Computed values

Formula & Space group & Case & expt. & Method & Remark & Result \\
\hline
rhombohedral BaMg$_{3}$(CO$_{3}$)$_{4}$ & R32, no. 155 & at T = 600 K & - & DFT (r2SCAN) & - & median free path (heat carriers) 2.4 nm; median speed (heat carriers) 2.6 km/s; median lifetime (heat carriers) 1.1 ps \\
M-type GdTaO$_{4}$ & C2/c, no. 15 & at T = 300 K & - & DFT (r2SCAN) & - & cubic forces at classical thermal displacements percent of harmonic 14; four phonon percent of heat carrying phonons scattering 6; tunnelling percent of conductivity 7 \\
La4Cu4S7O & R3m & - & - & DFT (PBEsol) & - & density 4.193 g/cm³; mean distance to the nearest neighbour 2.204 Å; lattice constant a 8.567 Å; lattice constant c 19.63 Å; mean distance from O to its nearest neighbour 1.886 Å; mean distance from S to its nearest neighbour 2.123 Å \\
tetragonal YPd$_{3}$Ga$_{4}$ & P4/mmm, no. 123 & - & - & DFT (r2SCAN) & - & elastic constant (C11) 129 GPa; elastic constant (C12) 92.7 GPa; elastic constant (C13) 111 GPa; elastic constant (C33) 133 GPa; elastic constant (C44) 24.1 GPa; elastic constant (C66) 17.6 GPa \\
Sn6S5Se & P-3m1 & on the lattice of Pb6S5Se & - & TASK & - & calculated smallest direct gap 0.428 eV \\
monoclinic Na$_{2}$SnTeO$_{6}$ & P2$_{1}$/c, no. 14 & at T = 600 K & - & DFT (r2SCAN) & - & lattice thermal conductivity within one 100 nm grain (a) 2.9 W/(m K); lattice thermal conductivity within one 100 nm grain (b) 2.7 W/(m K); lattice thermal conductivity within one 100 nm grain (c) 3.0 W/(m K) \\
wurtzite AlN & P6$_{3}$mc, no. 186 & (B$_{Al}$ + Ge$_{Al}$) complex & - & hybrid DFT (HSE06) & shallow levels aren't counted & highest stable charge 1 e; lowest stable charge -1 e \\
tetragonal V$_{4}$CrPt$_{5}$ & P4/mmm, no. 123 & - & - & DFT (r2SCAN) & - & largest spin moment within a sphere 3.14 μB \\
tetragonal ZrNi$_{2}$Cu & P4/mmm, no. 123 & - & - & DFT (LDA) & doubtful: it includes the strain energy of another functional's geometry & energy of formation -0.25 eV/atom \\
orthorhombic Sr$_{3}$Rh$_{3}$Si$_{2}$ & Pnma, no. 62 & - & - & DFT (r2SCAN) & - & field gradient Vzz (Si) 2.15 ×10²¹ V/m²; field gradient's asymmetry (Si) 0.92 \\
Aurivillius-phase BaBi$_{2}$Ta$_{2}$O$_{9}$ & I4/mmm, no. 139 & hole-type charge carriers & - & HSE06 + spin-orbit coupling & - & highest power factor over relaxation time (300 K) 8.0 ×10¹⁰ W/(m K² s); highest power factor over relaxation time (600 K) 20 ×10¹⁰ W/(m K² s); highest power factor over relaxation time (900 K) 29 ×10¹⁰ W/(m K² s) \\
monoclinic Sc$_{6}$Te$_{3}$SeS$_{2}$ & C2/m, no. 12 & - & - & DFT (r2SCAN) & - & interband ε2 (3 eV) 5.4; interband ε2 (5 eV) 7.8 \\
rhombohedral Ag$_{5}$Zn & R-3c, no. 167 & - & - & DFT (r2SCAN) & - & states at the Fermi level per eV per atom of its element (Ag 4d) 0.038; states at the Fermi level per eV per atom of its element (Zn 3d) 0.004 \\
HfNiSi & Pnma & - & - & DFT (r2SCAN) & - & volume 14.4 Å³/atom \\
rhombohedral Fr$_{2}$VI$_{6}$ & R-3m, no. 166 & - & - & r2SCAN+U+rVV10 & - & field gradient Vzz (I) 19.1 ×10²¹ V/m²; field gradient's asymmetry (I) 0.15; quadrupole coupling size (I) 318 MHz; highest NQR line (I) 95.0 MHz \\
C15 ZrFe$_{2}$ & - & - & bulk modulus = 129 GPa (polycrystal, sound velocities) & vdW-DF3-opt2 & - & bulk modulus 166 GPa \\
weberite-type Y$_{3}$TaO$_{7}$ & C222$_{1}$, no. 20 & point defect Vac$_{Y}$, 4a site at (-0.03, 0, 0) & - & r2SCAN with HSE06 band edges & - & transition level above valence band (+2/0) 0.80 eV; transition level below conduction band (+2/0) 4.35 eV; transition level above valence band (-2/-3) 1.38 eV; transition level below conduction band (-2/-3) 3.76 eV \\
YBO2Se & Cmc21 & N on O's site, site 4a at 0 0.03 0.08, in the growth that favours it most & - & r2SCAN with HSE06 band edges & - & formation energy with Fermi level at valence band top (charge 0) 2.27 eV; formation energy with Fermi level at valence band top (charge -1) 2.39 eV \\
tetragonal Ti$_{4}$MnFe & P4/mmm, no. 123 & - & - & DFT (r2SCAN) & - & energy of formation -0.08 eV/atom \\
tetragonal Ca$_{2}$Rh$_{4}$GeAs$_{3}$ & P-4m2, no. 115 & - & - & DFT (r2SCAN) & - & nearest neighbours (Rh–As) 2.42 Å; nearest neighbours (Rh–Ge) 2.46 Å; nearest neighbours (Ca–As) 3.19 Å \\
crystalline Lu$_{3}$Hf gate on amorphous Al$_{2}$O$_{3}$, with 2 interfacial O atoms per nm² & - & - & - & DFT (r2SCAN) & a learned potential made the glass & work function of the parted electrode 3.321 eV; unrelaxed work of separation 4.179 J/m² \\
rhombohedral K$_{4}$Pa$_{3}$NpN$_{8}$ & R-3m, no. 166 & - & - & DFT (r2SCAN) & - & mean electron mass 6.20 m_e \\
orthorhombic Mg$_{3}$Nb$_{2}$O$_{8}$ & Cmce, no. 64 & point defect Cl$_{O}$, site (0, 0.0, 0.24), multiplicity 8, Wyckoff letter f & - & r2SCAN with HSE06 band edges & further charges may be stable & emission width at 300 K (hole capture at charge 0) 0.63 eV \\
hexagonal YMgAl & P-62m, no. 189 & - & - & r2SCAN + spin-orbit coupling & The undoped crystal's own electrons and holes change the coefficient by 10 μV/K or more up to 10²¹ per cm³ at 300 K, up to 10²¹ at 600 K and up to 10²¹ at 900 K, and the second set's often at heavier doping and lower temperature too. Those values, of which some even have their sign reversed, hang on the overlap, and on giving electrons and holes the same relaxation time. r2SCAN can close a real gap. HSE06 gives these bands no gap & undoped Seebeck coefficient (300 K) -17 μV/K; undoped Seebeck coefficient (600 K) -26 μV/K; undoped Seebeck coefficient (900 K) -24 μV/K \\